Crystal & Symmetry & System & Theory & Remark & Result & experiment \\
\hline
AgGaCr4S8 & F-43m & - & r²SCAN & - & mean spins with what they induce (Cr) 3 μB & - \\
orthorhombic magnesium nickel manganese oxide Mg$_{14}$NiMnO$_{16}$ & #47 & - & r2SCAN+U & - & mean phonon frequency (Mg) 345 cm-1; mean phonon frequency (Ni) 233 cm-1; mean phonon frequency (Mn) 231 cm-1; mean phonon frequency (O) 442 cm-1 & - \\
monoclinic barium yttrium silver telluride BaYAgTe$_{3}$ & #11 & - & r2SCAN+rVV10 & - & mean electron effective mass 0.45 electron masses & - \\
Fe2MnSi & P4/mmm & - & r²SCAN & - & field gradient Vzz (Fe) -5.83 ×10²¹ V/m²; field gradient's asymmetry (Fe) 0.19; field gradient Vzz (Mn) -6.56 ×10²¹ V/m²; field gradient's asymmetry (Mn) 0.00; quadrupole coupling size (Mn) 52.4 MHz; highest NQR line (Mn) 15.7 MHz & - \\
rhombohedral Sc-Co-Pt compound Sc$_{4}$Co$_{3}$Pt & #166 & - & r²SCAN & - & magnetisation 0.12 T; spin polarisation at Fermi level 47 % & - \\
triclinic Ca$_{4}$P$_{6}$O$_{19}$ & #2 & Ca self-interstitial, at the allowed chemical potentials that minimize its formation energy & r2SCAN with HSE06 band edges & further charges may be stable & formation energy with Fermi level at valence band top (charge +2) -4.88 eV; formation energy with Fermi level at valence band top (charge +1) 0.33 eV; formation energy with Fermi level at valence band top (charge 0) 3.98 eV & - \\
tetragonal Mg-Ni-Au compound Mg$_{2}$NiAu & #123 & - & r²SCAN & - & interband ε2 (3 eV) 8.7; interband ε2 (5 eV) 3.2 & - \\
cubic zinc indium nitride ZnIn$_{3}$N$_{4}$ & #215 & - & r²SCAN & - & shear modulus 45 GPa; Young's modulus 122 GPa & - \\
Cs2NaNbSe4 & I-42m & - & GGA-PBEsol & without LO-TO splitting & highest zone-center phonon frequency 310 cm⁻¹ & - \\
tetragonal Zr-Al compound ZrAl & #123 & - & r²SCAN & - & formation energy -0.5 eV per atom & ZrAl (Cmcm): formation enthalpy -106 kJ/mol (Knudsen effusion) \\
CuTiO3 & Imm2 & (121) surface & r2SCAN+U & may be polar & surface energy 1.1 J/m² & - \\
rhombohedral Mg-Nb-Fe compound Mg$_{3}$NbFe$_{8}$ & #160 & - & r²SCAN & - & mean Bader basin volume (Mg) 5.7 Å³; mean Bader basin volume (Nb) 17.2 Å³; mean Bader basin volume (Fe) 16.7 Å³ & - \\